Computed values

[PBEsol] ZnHg3Te4 [P-43m] (remark: doubtful): mean linear thermal expansion coefficient at 300 K = 6.274 10⁻⁶/K
[PBEsol] tetragonal PbTiO3 [#99] (remark: doubtful): mean linear thermal expansion coefficient at 300 K = 0.269 10⁻⁶/K [experimental value: linear thermal expansion coefficient = -6 10⁻⁶/K (perovskite, ceramic)]
[PBEsol] zinc-blende CdSe [F-43m] (remark: doubtful): mean linear thermal expansion coefficient at 300 K = 3.600 10⁻⁶/K [experimental value: CdSe (P63mc): linear thermal expansion coefficient = 3.8 10⁻⁶/K (300 K)]
[PBEsol] Si, pressure: 2 GPa (remark: doubtful): mean linear thermal expansion coefficient at 300 K = 1.621 10⁻⁶/K [experimental value: Si (Fd-3m) at ambient pressure: linear thermal expansion coefficient = 2.6 10⁻⁶/K (300 K)]
[PBEsol] beta-cristobalite-type GeO2 [I-42d] (remark: doubtful): mean linear thermal expansion coefficient at 300 K = 3.598 10⁻⁶/K, mean Grüneisen parameter at 300 K = 0.156 [experimental value: GeO2 (amorphous): linear thermal expansion coefficient = 7 10⁻⁶/K; GeO2 (rutile, P42/mnm): Grüneisen parameter = 1.166 (293 K, thermal, from Hill average bulk modulus, ultrasonic pulse)]